Formula, Space group, Case, experiment, Functional, Result
Sc3Ir2Zn, P4/mmm, -, -, PET-OMAD-S (machine-learned potential), lowest optical-branch frequency at the BZ center (negative for an imaginary mode) 83.76 cm^-1
orthorhombic YAl₂N₃, Cmc2₁, -, -, DFT-r2SCAN, "lowest optical-branch frequency at the BZ center (negative for an imaginary mode) 150.5 cm^-1; Tr(κL)/3 at 300 K 18.48 W/m-K; isotopically pure lattice thermal conductivity κ_pure at 300 K, averaged over x, y and z 18.49 W/m-K"
CrB-type YSi, Cmcm, "-4.5% uniaxial strain along [010], other dimensions held", -, DFT-HSE06, lowest optical-branch frequency at the BZ center (negative for an imaginary mode) 164.8 cm^-1
trigonal SnPt₂S₄Se₂, P3m1, -1.5% uniaxial strain along [1-100], -, HSE06+D3(BJ), lowest optical-branch frequency at the BZ center (negative for an imaginary mode) 30.15 cm^-1
orthorhombic Sn₃SiGe₄, Pmm2, at 6 GPa, -, DFT-r2SCAN, lowest optical-branch frequency at the BZ center (negative for an imaginary mode) 28.40 cm^-1
tetragonal Co₄NiPtGa₆, I4/mmm, at 10 GPa, -, PET-OMat-S (machine-learned potential), lowest optical-branch frequency at the BZ center (negative for an imaginary mode) 69.28 cm^-1
hexagonal CaMoN₂, P6₃/mmc, -, -, DFT-PBEsol, lowest optical-branch frequency at the BZ center (negative for an imaginary mode) 117.9 cm^-1
tetragonal PdIn₂, I4/mcm, "+1.6% biaxial strain in the (100) plane, other dimensions held", -, MACE-MPA-0 (machine-learned potential), lowest optical-branch frequency at the BZ center (negative for an imaginary mode) 62.20 cm^-1
cubic Na₃NbSe₄, I-43m, -, -, DFT-PBEsol, lowest optical-branch frequency at the BZ center (negative for an imaginary mode) 71.76 cm^-1
tetragonal FeMnNi, I4mm, on the lattice of FePdNi, -, MACE-MPA-0 (machine-learned potential), lowest optical-branch frequency at the BZ center (negative for an imaginary mode) 120.2 cm^-1
trigonal WVSi₂C₄, P3m1, -, -, DFT-PBEsol, lowest optical-branch frequency at the BZ center (negative for an imaginary mode) 84.90 cm^-1
CdI2-type HfSe₂, -, +0.8% uniaxial strain along [1-100], -, DFT (LDA), lowest optical-branch frequency at the BZ center (negative for an imaginary mode) 100.5 cm^-1
3R-WS2, R3m, at 1 GPa, "WS2 (P63/mmc) at ambient pressure: thermal conductivity = 53 W/(m K) (bilayer), thermal conductivity = 124 W/(m K) (in the basal plane, 295 K), thermal conductivity = 2.9 W/(m K) (along c, 295 K, frequency-domain thermoreflectance)", r2SCAN+D3(BJ), "lowest optical-branch frequency at the BZ center (negative for an imaginary mode) 302.2 cm^-1; Tr(κL)/3 at 300 K 133.0 W/m-K; 300 K lattice thermal conductivity (LTC) transverse to the c axis 196.7 W/m-K; lattice thermal conductivity κL along c at 300 K 5.466 W/m-K; isotopically pure lattice thermal conductivity κ_pure at 300 K, averaged over x, y and z 185.7 W/m-K"
MgZn2S2Se, Imm2, -, -, DFT-r2SCAN, "lowest optical-branch frequency at the BZ center (negative for an imaginary mode) 75.36 cm^-1; Tr(κL)/3 at 300 K 14.47 W/m-K; isotopically pure lattice thermal conductivity κ_pure at 300 K, averaged over x, y and z 15.16 W/m-K"
tetragonal In₂SnSe, I-42d, -, -, DFT-PBEsol, "lowest optical-branch frequency at the BZ center (negative for an imaginary mode) 34.78 cm^-1; Tr(κL)/3 at 300 K 3.367 W/m-K; 300 K lattice thermal conductivity (LTC) transverse to the c axis 3.470 W/m-K; lattice thermal conductivity κL along c at 300 K 3.162 W/m-K; isotopically pure lattice thermal conductivity κ_pure at 300 K, averaged over x, y and z 3.387 W/m-K"
tetragonal FeCuN, P4/nmm, at 12 GPa, -, DFT-HSE06, lowest optical-branch frequency at the BZ center (negative for an imaginary mode) 88.75 cm^-1
trigonal BaCa₂Br₆, P-31m, +2.4% uniaxial strain along [0001], -, DFT-r2SCAN, lowest optical-branch frequency at the BZ center (negative for an imaginary mode) 28.32 cm^-1
cubic Fr₂AgAsCl₆, Fm-3m, +1.2% biaxial strain in the (001) plane, -, DFT-PBEsol, lowest optical-branch frequency at the BZ center (negative for an imaginary mode) 38.32 cm^-1; mean high-frequency relative permittivity 5.302; mean long-wavelength refractive index 2.303; ne − no 0.057
HfGeSe4, I41/a, "+2.4% uniaxial strain along [100], other dimensions held", -, DFT-PBEsol, lowest optical-branch frequency at the BZ center (negative for an imaginary mode) 49.52 cm^-1
KNaLi2Be4P4, C2/m, -, -, DFT-r2SCAN, lowest optical-branch frequency at the BZ center (negative for an imaginary mode) 100.2 cm^-1; mean high-frequency relative permittivity 6.999; mean long-wavelength refractive index 2.646
Ir2PdGa3, P4/mmm, +3% shear strain between [100] and [001], -, DFT-PBEsol, lowest optical-branch frequency at the BZ center (negative for an imaginary mode) 53.31 cm^-1
Y2MgAl, P4/mmm, -, -, DFT-HSE06, lowest optical-branch frequency at the BZ center (negative for an imaginary mode) 113.7 cm^-1
BTe, P-3m1, -, -, DFT (LDA), lowest optical-branch frequency at the BZ center (negative for an imaginary mode) 92.59 cm^-1
Ba2CdGa2O6, C2/m, -, -, DFT-PBEsol, lowest optical-branch frequency at the BZ center (negative for an imaginary mode) -72.98 cm^-1; mean high-frequency relative permittivity 4.440; mean long-wavelength refractive index 2.107
orthorhombic Ti₂CSi, Pmn2₁, -, -, PET-OMat-S (machine-learned potential), lowest optical-branch frequency at the BZ center (negative for an imaginary mode) 169.6 cm^-1
SrPbF6, R-3, +2.25% shear strain between [1-100] and [11-20], -, DFT-PBEsol, lowest optical-branch frequency at the BZ center (negative for an imaginary mode) 31.43 cm^-1; mean high-frequency relative permittivity 2.060; mean long-wavelength refractive index 1.435
orthorhombic CaIrAg, Imma, -, -, PET-OMAD-S (machine-learned potential), lowest optical-branch frequency at the BZ center (negative for an imaginary mode) 68.73 cm^-1
InPd, P63/mmc, on the lattice of InCu, -, rev-vdW-DF2, lowest optical-branch frequency at the BZ center (negative for an imaginary mode) 102.6 cm^-1
tetragonal Ca₄CoCuAg₂N₂, I4/mmm, on the lattice of Sr4CoCuAg2N2, -, DFT-r2SCAN, lowest optical-branch frequency at the BZ center (negative for an imaginary mode) 20.42 cm^-1
monoclinic Na₂Al₂As₃, P2₁/c, -, -, DFT-PBEsol, lowest optical-branch frequency at the BZ center (negative for an imaginary mode) 32.56 cm^-1
NaAgGa2S4, I-4, -, -, DFT-r2SCAN, lowest optical-branch frequency at the BZ center (negative for an imaginary mode) 53.64 cm^-1
monoclinic Ag₂PbTiS₂Se₂, C2, -, -, DFT-PBEsol, lowest optical-branch frequency at the BZ center (negative for an imaginary mode) -35.11 cm^-1